Computed values

Crystal	Symmetry	Theory	Cell volume per atom [Å³ per atom]	experiment
Na3H2F	I4/mmm	MS0	12.8	-
C6H18Cl2N6Pt	P21/c	r2SCAN+rVV10	9.2	volume 9.57 Å³/atom (120 K, diffraction)